compound, symmetry, system, expt., method, remark, result
NaCeP2S6, P-1, -, -, hybrid DFT (HSE06), -, calculated least direct gap 3.60 eV
MoRu gate electrode on Al2O3, -, -, -, DFT (r2SCAN), a learned potential made the glass, work function of the parted electrode 4.222 eV; unrelaxed work of separation 1.934 J/m²
Zr4TaN4, I4/m, -, -, DFT (r2SCAN), -, net magnetic moment 0.00 μB/atom
K8As2Te, Immm, -, -, r2SCAN+rVV10, -, volume 35.2 Å³/atom
L12 YTl3, -, -, -, LDA+SOC, -, mean Fermi velocity 6.063 10⁵ m/s
TaIr/CdZnTe2(110), -, -, -, r2SCAN with HSE06 band edges, this method failed its lab check, electron barrier 0.32 eV; hole barrier 1.15 eV
RbClO4, Pnma, -, -, DFT (r2SCAN), -, distance to the next valence band 0.00 eV
Ag5TlIn7, Imm2, -, -, DFT (r2SCAN), -, density 8.83 g/cm³; energy above competing phases 34 meV/atom; cohesive energy 2.58 eV/atom; states at Fermi level 0.31 per eV per atom
Pb3(IO3)2Cl4, C2/c, -, -, DFT (r2SCAN), -, energy above hull 0.0 meV/atom; cohesive energy 3.14 eV/atom; density 6.04 g/cm³; formation energy with spin-orbit coupling -0.844 eV/atom
Al2S2IBr, Cm, -, -, rev-vdW-DF2, -, shear modulus (Hill average) 8.31 GPa; Young's modulus (Hill average) 21.09 GPa; Poisson's ratio (Hill average) 0.269
La3Ni2Sn2, Immm, -, -, DFT (r2SCAN), -, mean Bader basin volume (La) 25.3 Å³; mean Bader basin volume (Ni) 20.6 Å³; mean Bader basin volume (Sn) 35.5 Å³
fluorite-type CuAl2, Fm-3m, -, "CuAl2 (I4/mcm): shear modulus 41.4 GPa (4.2 K, ultrasonic pulse-echo); CuAl2 (theta phase, I4/mcm): Young's modulus 109.9 GPa (4.2 K, pulse-echo-overlap ultrasound)", DFT (r2SCAN), -, shear modulus 64 GPa; Young's modulus 160 GPa
cubic BaTe(100)/cubic InP(110) heterostructure, -, -, -, r2SCAN+rVV10 with HSE06 band edges, -, valence offset (film less substrate) -0.0173 eV; conduction offset (film less substrate) 0.644 eV
Sr3OS2, C2/c, -, -, DFT (r2SCAN), -, electron density of states mass 1.0 m_e; effective density of conduction states at 300 K 2.6e+19 per cm³; distance to the next conduction band 0.00 eV; hole mass 0.81 m_e; hole density of states mass 1.0 m_e; effective density of valence states at 300 K 2.6e+19 per cm³
Cs3RbAs4H4, P1, at 1 GPa, -, DFT (r2SCAN), -, lowest optical phonon at the zone centre (negative if imaginary) 40.02 cm⁻¹
Au3In/AlGaAs2(001), -, -, -, DFT (r2SCAN), -, interface energy 0.54 J/m²
film of hexagonal Pt2Si3(0001) on bcc Mo(111), -, -, -, r2SCAN+rVV10, -, work of separation 4.21 J/m²; shortest distance across 2.46 Å; contact potential 0.201 eV
Zr4AlAsN2, P-6m2, on the lattice of Ti4AlAsN2, -, DFT (r2SCAN), -, mean distance to the nearest neighbour 2.275 Å; mean distance from the Zr site to its 3 nearest neighbours 2.159 Å
AgP2O6, Cmcm, -, -, r2SCAN shifted to the HSE06 gap, -, calculated onset above band gap 0.04 eV; onset of direct absorption at 10 per μm 2.46 eV; direct absorption at 589 nm 0.00 per μm; efficiency of an ideal solar cell 0.5 μm thick by direct absorption 13.0 %
C26H40P2, P-1, -, -, r2SCAN+rVV10, -, formation energy -0.10 eV/atom
Pb3Cu3(PO4)4, C2/c, -, -, DFT (r2SCAN), -, "sizes of spin moments (with spin-orbit coupling, Cu) 0.70 μB; net spin moment (with spin-orbit coupling) 1.00 μB per formula unit"
Ag2PdSe2, Immm, -, -, DFT (r2SCAN), -, density of states within about 0.2 eV of the Fermi level 0.383 states/eV per atom
HfTaNi6, P-6m2, -, -, DFT (r2SCAN), "metallic, and in good metals electrons carry most of the heat", electronic thermal conductivity by Wiedemann Franz at 300 K 31 W/(m K); bulk over shear modulus 2.38; longitudinal sound speed 5.37 km/s; transverse sound speed 2.79 km/s; mean sound speed 3.12 km/s; Debye temperature 403 K; minimum lattice thermal conductivity 1.1 W/(m K)
Au2HfAl, Fm-3m, -, -, DFT (r2SCAN), -, volume 17.8 Å³/atom